DFT results

compound  space group  system  theory  remark  result  measured
MoEuO4F(001) surface  P2_1/c  terminated by O over F (out of OF), O (out of OF) and Mo  r²SCAN  -  site-projected magnetic moment of the outermost Eu atoms 5.80 μB  -
GaN channel with an a-Si0.8Al0.2O1.9 dielectric  -  -  r²SCAN with hybrid band edges  a learned potential made the glass; this method failed a lab check: barrier for electrons  CBO (Si0.8Al0.2O1.9 relative to GaN) 3.69 eV  -
Y2Sn  P-62m  -  r²SCAN  -  modulus of the Y atomic spin moment with SO coupling 0.45 μB; net spin magnetic moment including spin–orbit interaction 1.96 μB per formula unit  -
Bi3PS3  P2_1/m  -  r²SCAN+rVV10  -  phosphorus electric field gradient (V_zz) -1.75 ×10²¹ V/m²; phosphorus electric field gradient (EFG) asymmetry parameter 0.47  -
ordered Mg0.75Cd0.25Te  P-43m  XPS Mg 2p signal, reference: magnesium, in space group 194  r²SCAN  -  BE relative to the VBM 49.62 eV; XPS chemical shift 0.12 eV; core-level binding energy shift due to initial-state effects -0.92 eV; final-state screening contribution to the chemical shift 1.04 eV  -
F-43m CdS(100)/F-43m GaAs(100), coincidence cell 2  -  -  r²SCAN+rVV10 with dielectric-dependent hybrid r²SCAN band edges  this method missed its lab check  CBO (CdS relative to GaAs) -0.15 eV  -
AmY2F8  C2/m  -  r²SCAN  -  theoretical energy gap 1.24 eV  -
RhVH  P4/mmm  -  r²SCAN  -  V 3d partial density of states at the Fermi level per eV per V atom 0.82; Rh 4d partial density of states at the Fermi level per eV per Rh atom 0.29; H 1s partial density of states at the Fermi level per eV per H atom 0.008  -
TiGeVO6  P4_2nm  -  r²SCAN+U  -  E_hull 16 meV atom⁻¹; mass per unit volume 5.00 g/cm^3  -
AlCuBi2S5  Cmc2_1  -  r²SCAN  -  bulk modulus B_0 28 GPa  -
orthorhombic-I hafnium oxide  Pbca  Ni substitutional on Hf (NiHf)  HSE  -  ZPL (e⁻ capture at q = -1) 4.66 eV; relaxation energy for electron capture in charge state -1 1.05 eV; avg. phonon energy (e⁻ capture at q = -1) 60 meV; lower limit of the Huang-Rhys parameter for electron capture at q = -1 17.4; classical barrier for electron capture by multiphonon emission at a center of charge -1 3.12 eV; E_em (radiative e⁻ capture, initial charge -1) 3.61 eV  -
Cu3Y3Sb4  I-43d  -  r²SCAN  -  band gap pressure coefficient 0.6 meV/GPa; theoretical hydrostatic deformation potential of the gap (dE_g/dlnV) -0.05 eV; theoretical a_V (lowest direct gap) -0.67 eV; B 82.2 GPa  -
Sr3Ir2Ge4  C2/m  -  r²SCAN  -  n(Ir 5d) per atom summed over filled states 8.2; occupied Ir 5d band center relative to the Fermi level -2.91 eV; n(Ge 4s) per atom summed over filled states 1.6; occupied Ge 4s band center relative to the Fermi level -8.68 eV; n(Ge 4p) per atom summed over filled states 3.2; occupied Ge 4p band center relative to the Fermi level -2.84 eV  -
Sc3PdO6  R-3  -  r²SCAN  -  ratio of bulk modulus to shear modulus 2.55; speed of sound (longitudinal) 7.58 km/s; shear-wave speed c_s 3.84 km/s; Debye velocity 4.31 km/s; Debye temperature (Θ_D) 561 K; κ_L,min 1.6 W m⁻¹ K⁻¹  -
Zn2SrP2  P-3m1  -  HSE  -  theoretical minimum direct band gap 1.79 eV; theoretical E_g (with SOC) 1.46 eV  smallest direct gap 1.89 eV (powder, diffuse reflectance), band gap 1.7 eV (powder, diffuse reflectance)
Y4GaCBi(001) surface  Cmcm  terminated by half a layer of Y over Y2GaCBi  r²SCAN  -  surface formation energy 1.08 J/m2  -
GaBi3Se6  P2_1/m  -  r²SCAN+rVV10  -  mass per unit volume 6.88 g/cm^3; decomposition energy ΔE_d (compound minus competing phases) 20 meV atom⁻¹; cohesive energy 3.17 eV per atom  -
Sr2LaBiO6  P21/c  holes  r²SCAN + spin-orbit coupling  -  thermoelectric power at 900 K and a carrier density of 1e+18 cm⁻³ 836 uV/K; thermoelectric power at 900 K and a carrier density of 1e+19 cm⁻³ 638 uV/K; thermoelectric power at 900 K and a carrier density of 1e+20 cm⁻³ 440 uV/K; thermoelectric power at 900 K and a carrier density of 1e+21 cm⁻³ 247 uV/K  -
C6H16F2N2O6SU  P-1  -  r²SCAN+rVV10 shifted to the HSE06 gap  -  refractive index in the long-wavelength limit 1.61; high-frequency dielectric constant ε_∞ 2.60; n at 589 nm 1.63; Δn (long-wavelength limit) 0.068; birefringence value (Δn) at λ = 589 nm 0.067; ν_d 54  -
InRbO(100) surface  C2/m  -  HSE06, as a correction to r²SCAN+rVV10  -  surface ionization potential from the HSE06 hybrid functional 3.37 eV; surface HSE06 electron affinity 2.20 eV  -
Cd3HgMn2Te6  P3m1  -  HSE  not the ground state  lowest zone-centre optic mode frequency (negative when imaginary) 17.86 cm^-1  -
amorphous La2O3-HfO2-ZrO2 (44.1 mol% HfO2 and 8.8 mol% ZrO2, balance La2O3)  -  -  r²SCAN with HSE06's shift  a learned potential made the glass  theoretical Tauc gap 5.265 eV; refractive index n at λ = 633 nm 2.083  -
Ni2CdCl6  P-31m  -  r²SCAN+U+rVV10  -  splitting between the top valence band and the next same-spin band 0.00 eV  -
C10H17Cl4N3V  P-1  -  r²SCAN+rVV10  -  electron effective mass at 2° from [110] 31 m0  -